At the BLYP+D3 level, C10H12O8 in P-1 (at 6 GPa) shows a m_e* of 3.86 mₑ.
At the PBEsol+D3 level, Cd2ZnHgS4 in Amm2, orthorhombic shows a m_e* of 0.09 mₑ.
According to optPBE-vdW, Ga4TeSeS2 in P3m1, trigonal (superlattice with a 2 + 2 repeat) has a m_e* of 0.17 mₑ.
According to DFT (PBEsol), P3Cl14Br in I4/m, tetragonal has a m_e* of 0.55 mₑ.
At the r²SCAN+rVV10 level, C7H5O2Cl in P21, monoclinic shows a m_e* of 5.10 mₑ.
At the DFT (r2SCAN) level, BaMgTe2O7 in Ama2 shows a m_e* of 1.10 mₑ.
According to r²SCAN+rVV10, Ge4SiS6 in Cc, monoclinic has a m_e* of 1.10 mₑ.
According to mBEEF, In2GaAl2N5 in I-4m2 has a m_e* of 0.19 mₑ.
At the DFT (r2SCAN) level, Rh2TaLaSb2 in Pmn21, orthorhombic shows a m_e* of 0.52 mₑ.
At the rVV10 level, YSiTe3 in P-31m, trigonal shows a m_e* of 0.42 mₑ.
According to TPSS, Hf2CaBa3S8 in P-3m1, trigonal has a m_e* of 0.46 mₑ.
At the r²SCAN+D3(BJ) level, epsilon-TeI4 shows a m_e* of 1.11 mₑ.
According to r²SCAN+rVV10, C18H11ClN2S in P-1 has a m_e* of 8.30 mₑ.
According to DFT (PBEsol), LaNaTe2 in R3m, rhombohedral has a m_e* of 0.64 mₑ.
According to DFT (r2SCAN), CrAgO3F in C2/m, monoclinic has a m_e* of 4.90 mₑ.
At the DFT (PBEsol) level, Bi2O2Se in I4/mmm, tetragonal shows a m_e* of 0.16 mₑ. In the lab, it shows an electron mass of 0.37 m_e (along c).
According to DFT (r2SCAN), Cs2PtC4N4 in Imma, orthorhombic has a m_e* of 0.88 mₑ.
According to r²SCAN+U, Ni2Li3F7 in Cmc21, orthorhombic has a m_e* of 27.00 mₑ.
According to vdW-DF2, NbLaPb2O6 in C2/m, monoclinic has a m_e* of 0.38 mₑ.
At the DFT (LDA) level, SnLa2SrO6 in R-3, rhombohedral shows a m_e* of 0.48 mₑ.
According to r²SCAN+rVV10, VAg3S4 in P-43m, cubic has a m_e* of 6.00 mₑ.